Calculated properties

We ran r2SCAN meta-GGA on anti-CdI2-type Ti2O in P-3m1 and found that its plasma energy in r2SCAN is 3.80 eV, its resistivity at 300 K of a square wire 8 nm wide in r2SCAN is 22.7 μΩ cm, its phonon-limited resistivity at 77 K by Ziman's formula in r2SCAN is 1.15 μΩ cm, its rise of the phonon-limited resistivity with temperature at 300 K in r2SCAN is 0.44 % per K, its Drude lifetime of the electrons at 300 K in r2SCAN is 17.4 fs and its ratio of the highest to the lowest resistivity by direction in r2SCAN is 2.23.

When tetragonal Ti4NiCd in P4/mmm is calculated with r2SCAN meta-GGA, the largest atomic moment is 0.25 μB, the magnetisation is 0.00 T, the size of the spin polarisation at Fermi level is 0.0 % and the lead of parallel spins over the best other order is -3 meV per magnetic atom.

When the (130) surface of NiB in Cmcm (no spin) is calculated with r2SCAN meta-GGA, the surface energy is 1.98 J/m2.

We ran r2SCAN meta-GGA on cubic Na2PdSb in F-43m and found that its density is 5.70 g/cm³, its cohesive energy is 2.60 eV/atom and its states at Fermi level is 0.47 per eV per atom.

We ran r²SCAN+rVV10 on pyrargyrite (Ag3SbS3) in R3c and found that its density is 5.53 g/cm³ and its cohesive energy is 3.21 eV/atom. Experimentally, it has a density of 5.85 g/cm³ (pyrargyrite, 298 K).

We ran DFT-LDA on Cu2Sb-type MnAlGe and found that its density is 6.12 g/cm³ and its states at Fermi level is 0.77 per eV per atom. When it is measured, the density is 5.65 g/cm³ (tetragonal).

We ran HSE06@PBE on wurtzite ZnS in P6_3mc (uniaxial [0001] strain of -3%) and found that its calculated band gap is 3.53 eV. Experimentally, unstrained ZnS (P63mc) has a band gap of 3.87 eV.

When rock-salt NbC is calculated with GGA-PBEsol, the density of states within about 0.2 eV of the Fermi level is 0.361 states/eV per atom, the mean Fermi velocity is 8.210 10⁵ m/s, the shear modulus (Hill average) is 213.9 GPa, the Young's modulus (Hill average) is 525.5 GPa, the elastic constant C11 is 720.0 GPa and the elastic constant C12 is 123.5 GPa. When NbC (Fm-3m) is measured, the shear modulus is 188 GPa (B1, 300 K), the Young's modulus is 580 GPa, the C11 is 620 GPa (rock salt, single crystal) and the C12 is 200 GPa (rock salt, single crystal).

We ran GGA-PBEsol on TaWMo2N2 in P21/m (-1.5% uniaxial strain along [100]) (remark: doubtful) and found that its energy relative to the unstrained cell is 3.362 meV/atom.

When YBrF2 in R-3m is calculated with r²SCAN+rVV10, the volume is 17.4 Å³/atom.

When cubic GeTe is calculated with HSE06 hybrid DFT, the calculated least direct gap is 0.47 eV.

When hexagonal ordered CaS0.5Se0.5 in P-6m2 is calculated with PBE0@PBE, the calculated band gap is 4.38 eV.

When GaAlSb2 in I-42d is calculated with vdW-DF-cx, the mean electron effective mass is 0.05 m_e.

When tetragonal WMo2 in I4/mmm is calculated with GGA-PBEsol, the volume is 15.5 Å³/atom.

We ran PBEsol+DMFT at 600 K with a fixed double counting, paramagnetic on NiV3S6 in P-1 (double counting: fixed, kelvin: 600) and found that its paramagnet's gap by DMFT is 0.0 eV, its mass enhancement by DMFT is 1.9, its electronic heat capacity coefficient γ by DMFT, per formula unit is 43.8 mJ/(mol K²), its paramagnet's largest lasting local moment along one axis by DMFT is 0.8 μB and its largest instantaneous local moment along one axis by DMFT is 1.99 μB.

We ran vdW-DF-cx on tetragonal TlTaBr6 in I-4 and found that its volume is 33.3 Å³/atom.

We ran GGA-PBE on trigonal Ti2NbInB4 in P3m1 (ISPIN = 1) and found that its formation energy is -0.80 eV/atom.

We ran PBEsol+DMFT at 600 K on CaLaV2O6 in R32 (double counting: following, kelvin: 600) and found that its magnetic ions' share of the states at the poorer edge of the gap by DMFT, taken as 0 if there is no gap or a wide band sets it is 0.0 %.

When tetragonal ordered Ga0.25Al0.75Sb in P-4m2 is calculated with PBE0@PBE, the calculated smallest direct gap is 2.117 eV.

When monoclinic CsSbI6 in C2/c is calculated with r²SCAN+rVV10, the density is 4.94 g/cm³, the energy above competing phases is 75 meV/atom and the cohesive energy is 2.13 eV/atom.

We ran GGA-PBEsol on ZrNiSn half-Heusler (+1% (001) biaxial strain) and found that its lowest optical phonon at the zone centre (negative if imaginary) is 190.1 cm⁻¹.

We ran r2SCAN meta-GGA on Np2Co3Si in P63/mmc and found that its density is 13.17 g/cm³, its energy above competing phases is -49 meV/atom, its cohesive energy is 4.94 eV/atom and its states at Fermi level is 0.50 per eV per atom.

When rhombohedral Na2Mn5As4 in R-3m is calculated with r2SCAN meta-GGA (remark: the magnetic order is undecided), the net magnetic moment is 0.45 μB/atom.

We ran r2SCAN meta-GGA on triclinic Al2Si4O11 in P1 and found that its net magnetic moment is 0.00 μB/atom.